| crystal | symmetry | case | theory | remark | result | expt. |
|---|---|---|---|---|---|---|
| Ag2Cu2TiTe4 | I-42m | biaxially strained by +1.5% in the (001) plane, cell otherwise fixed | r²SCAN0 | - | theoretical minimum vertical band gap 2.615 eV; strain energy 3.383 meV atom⁻¹; mean in-plane stress (negative in compression) 1.291 GPa | - |
| PbBi2S4 | R-3m | lattice parameters set to CaBi2S4 values | r²SCAN+rVV10+SOC | - | theoretical minimum vertical band gap 0.288 eV | - |
| C3IN | P21/m | under an applied pressure of 3 GPa | rVV10 | - | theoretical minimum vertical band gap 2.477 eV | - |
| beta-Ge3N4 | P63/m | +3% biaxial strain in the (11-20) plane | HSE06 | - | theoretical minimum vertical band gap 3.432 eV; mh* (harmonic average over directions) 1.403 m₀; strain energy 24.42 meV atom⁻¹; mean in-plane stress (negative in compression) 10.46 GPa | - |
| CaMg2Ga2N4 | Cm | lattice parameters set to CaMg2Al2N4 values | HSEsol | - | theoretical minimum vertical band gap 3.080 eV | - |
| LiCdPSe4 | I-4 | (1 0 0)-oriented surface, 9.3 Å thick layer | LDA | - | theoretical minimum vertical band gap 2.031 eV | - |
| IrAsTe | Pca21 | - | mBJ | - | theoretical minimum vertical band gap 1.596 eV | - |
| CsLi2F3 | Immm | - | GW (G0W0 from r²SCAN) | - | theoretical minimum vertical band gap 11.32 eV | - |
| In7P4As3 | R3m | - | LDA | doubtful: the gap is so narrow that the bands may be crossed or inverted | theoretical minimum vertical band gap 0.017 eV | - |
| delafossite CuAlO2 | R-3m | uniaxial strain ∥ [0001]: +1% | HSE06 | - | theoretical minimum vertical band gap 4.020 eV; strain energy 1.542 meV atom⁻¹; applied uniaxial stress (σ > 0 for tension) 5.433 GPa | - |
| AgAlSe2 | P3m1 | - | mTASK | - | theoretical minimum vertical band gap 2.599 eV | AgAlSe2 (chalcopyrite, I-42d): band gap 2.55 eV |
| Zr2Pt2GeC | R3m | - | B3PW91 | - | theoretical minimum vertical band gap 1.167 eV | - |
| GeSiO3 | R-3 | - | PBEsol | - | theoretical minimum vertical band gap 3.753 eV | - |
| Al7P2Sb5 | R3m | lattice parameters set to Ga7P2Sb5 values | HISS+SOC | - | theoretical minimum vertical band gap 1.028 eV | - |
| Rb2TeCl4Br2 | I4/mmm | - | HSE06 | - | theoretical minimum vertical band gap 3.310 eV; mh* (harmonic average over directions) 1.357 m₀ | - |
| CsPbInCl6 | P312 | under biaxial strain of +0.75% in the (0001) plane | DSH | - | theoretical minimum vertical band gap 6.663 eV | - |
| SrWO4 | P2/c | - | HSE06 | - | theoretical minimum vertical band gap 4.455 eV | - |
| C3NH5Br | P-1 | - | LDA | doubtful: it relaxed to a cell whose proportions differ from the given one's by over 8% | theoretical minimum vertical band gap 3.588 eV | - |
| CsK2Bi | Fm-3m | - | HSE06 | - | theoretical minimum vertical band gap 0.929 eV | - |
| C4H8N2O4 | C2/m | under an applied pressure of 4 GPa | MN15-L | - | theoretical minimum vertical band gap 3.615 eV | - |
| Mg2Cd2HgTe5 | R3m | -3.6% biaxial strain in the (0001) plane | TASK | - | theoretical minimum vertical band gap 1.466 eV | - |
| chalcopyrite AgInTe2 | - | uniaxial strain ∥ [110]: +1.5% | PBEsol | doubtful: the gap is so narrow that the bands may be crossed or inverted | theoretical minimum vertical band gap 0.078 eV | unstrained AgInTe2 (I-42d): smallest direct gap 1.12 eV (300 K, absorption) |
| ordered Cd0.5Hg0.5Se | I-42d | - | r²SCAN+rVV10 | doubtful: the gap is so narrow that the bands may be crossed or inverted | theoretical minimum vertical band gap 0.122 eV | - |
| SnS | Cmc21 | under biaxial strain of -1.5% in the (001) plane | HSE06 | - | theoretical minimum vertical band gap 1.612 eV | unstrained SnS (orthorhombic layered, Pnma): smallest direct gap 1.33 eV (single crystal, 300 K, spectroscopic ellipsometry) |
| pseudocubic Si3P4 | P-43m | - | GW (G0W0 from PBE) | - | theoretical minimum vertical band gap 1.027 eV | - |
| IrYF6 | R-3 | - | HSE06 | - | theoretical minimum vertical band gap 4.458 eV | - |
| CdSe | P3121 | - | HSE06 | doubtful | theoretical minimum vertical band gap 1.214 eV | CdSe (α, P63mc): band gap 1.74 eV (298 K) |
| Hg3Zn4Te7 | R3m | under biaxial strain of -4.5% in the (0001) plane | r²SCAN | doubtful: the gap is so narrow that the bands may be crossed or inverted | theoretical minimum vertical band gap 0.097 eV | - |
| Y2InGaAl3N7 | Cm | - | evGW0@r²SCAN | - | theoretical minimum vertical band gap 3.026 eV | - |
| Hg2SiSeS3 | P1 | - | r²SCAN+D4 | - | theoretical minimum vertical band gap 1.585 eV | - |
| ZnHfO3 | R3c | on the lattice of ZnGeO3 | HSE06 | - | theoretical minimum vertical band gap 6.106 eV | - |
| SrTl2O2 | R-3m | - | HSE06+D3(BJ) | - | theoretical minimum vertical band gap 2.598 eV | - |